At the PBEsol level, GaLi (space group Fd-3m) (under biaxial strain of -2% in the (001) plane) shows a min. optical phonon freq. at Γ (imag. as negative) of 175.0 cm^-1. At the r²SCAN level, TaTiGe2 (space group Pmmm) shows a min. optical phonon freq. at Γ (imag. as negative) of 81.93 cm^-1. At the LDA level, GaAlO3 (space group R3c) (+3.6% equibiaxial strain in (0001), other strain components zero) shows a min. optical phonon freq. at Γ (imag. as negative) of 176.3 cm^-1, a direction-averaged optical dielectric constant of 3.918, a static refractive index n(0) averaged over directions of 1.980 and an extraordinary minus ordinary refractive index of -0.052. At the LDA level, NiAs-type PdTe shows a min. optical phonon freq. at Γ (imag. as negative) of 79.43 cm^-1. According to r²SCAN, Zn2Nb (space group Fd-3m) has a min. optical phonon freq. at Γ (imag. as negative) of 106.8 cm^-1, a λe-ph of 0.281 and an electron mean free path (EMFP) at 300 K of 7.982 nm. At the AM05 level, Ir3Si (space group Pm-3m) shows a min. optical phonon freq. at Γ (imag. as negative) of 74.04 cm^-1. According to PBE, Al2CuPt (space group P4/mmm) has a min. optical phonon freq. at Γ (imag. as negative) of 85.47 cm^-1. At the PBEsol level, AlZn (space group Fd-3m) shows a min. optical phonon freq. at Γ (imag. as negative) of 102.2 cm^-1. At the r²SCAN level, silver subfluoride (Ag2F) ([1-100] axis strained by +2%, remaining dimensions unchanged) shows a min. optical phonon freq. at Γ (imag. as negative) of 78.04 cm^-1. At the PBEsol level, RuMo (space group P-6m2) (under biaxial strain of -2.4% in the (0001) plane) shows a min. optical phonon freq. at Γ (imag. as negative) of 144.7 cm^-1. According to PET-OMat-S (machine-learned potential), SnNiAuBi (space group P3m1) has a min. optical phonon freq. at Γ (imag. as negative) of 75.33 cm^-1. According to PBE, ordered Hf0.5Zr0.5C (space group P4/mmm) (uniaxial strain ε = -4.5% along [100]) has a min. optical phonon freq. at Γ (imag. as negative) of 177.9 cm^-1. At the r²SCAN level, Ta2Nb (space group P-3m1) (same cell size and shape as NbMo2) shows a min. optical phonon freq. at Γ (imag. as negative) of 108.5 cm^-1. At the PBEsol level, Sn2AuAg (space group P-3m1) shows a min. optical phonon freq. at Γ (imag. as negative) of 68.86 cm^-1, a basal-plane resistivity due to electron-phonon scattering at 300 K of 9.762 uOhm cm, an e-ph resistivity at 300 K (I ∥ c) of 15.16 uOhm cm, a λe-ph of 0.494 and an electron mean free path (EMFP) at 300 K of 10.30 nm. According to PBEsol, Ag3Ti (space group P4/mmm) has a min. optical phonon freq. at Γ (imag. as negative) of 85.98 cm^-1, a basal-plane resistivity due to electron-phonon scattering at 300 K of 19.25 uOhm cm, an e-ph resistivity at 300 K (I ∥ c) of 23.29 uOhm cm, a λe-ph of 0.504 and an electron mean free path (EMFP) at 300 K of 6.172 nm. At the PBEsol level, ordered Sc0.5In0.5N (space group P3m1) shows a min. optical phonon freq. at Γ (imag. as negative) of 77.95 cm^-1. According to LDA, AlB2-type MgB2 (at a pressure of 10 GPa) has a min. optical phonon freq. at Γ (imag. as negative) of 386.1 cm^-1. According to WC, CaCN2 (space group R-3m) (under biaxial strain of +1.5% in the (0001) plane) has a min. optical phonon freq. at Γ (imag. as negative) of 254.2 cm^-1. At the LDA level, Sr2HfSnO6 (space group I4/m) (+2% uniaxial strain along [110], other dimensions held) shows a min. optical phonon freq. at Γ (imag. as negative) of -90.95 cm^-1. According to PBEsol, AlB2-type TaB2 (space group P6/mmm) (-2% biaxial strain in the (11-20) plane) has a min. optical phonon freq. at Γ (imag. as negative) of 407.6 cm^-1, a λe-ph of 0.802 and an electron mean free path (EMFP) at 300 K of 7.638 nm. According to PBEsol, NaCl-type SrTe (uniaxial strain ε = -3% along [001]) has a min. optical phonon freq. at Γ (imag. as negative) of 113.8 cm^-1, a mean phonon thermal conductivity κph at a temperature of 300 K of 10.58 W m-1 K-1, a κL perpendicular to c at 300 K of 8.948 W m-1 K-1, a c-axis component of the lattice thermal conductivity tensor at 300 K of 13.85 W m-1 K-1 and an average lattice thermal conductivity of the isotopically pure crystal at 300 K of 10.90 W m-1 K-1. At the PBE level, alpha-MoB2 shows a min. optical phonon freq. at Γ (imag. as negative) of 285.8 cm^-1. According to PBEsol, half-Heusler BiNiLu has a min. optical phonon freq. at Γ (imag. as negative) of 133.0 cm^-1. Experimentally, unstrained LuH2 (cubic fluorite, Fm-3m) has a resistivity of 9.3 μΩ cm (295 K, four-probe resistivity). According to r²SCAN, fluorite-type LuH2 (space group Fm-3m) (+0.75% biaxial strain in the (001) plane) has a min. optical phonon freq. at Γ (imag. as negative) of 963.3 cm^-1, a basal-plane resistivity due to electron-phonon scattering at 300 K of 14.32 uOhm cm, an e-ph resistivity at 300 K (I ∥ c) of 14.50 uOhm cm, a λe-ph of 0.339 and an electron mean free path (EMFP) at 300 K of 9.840 nm.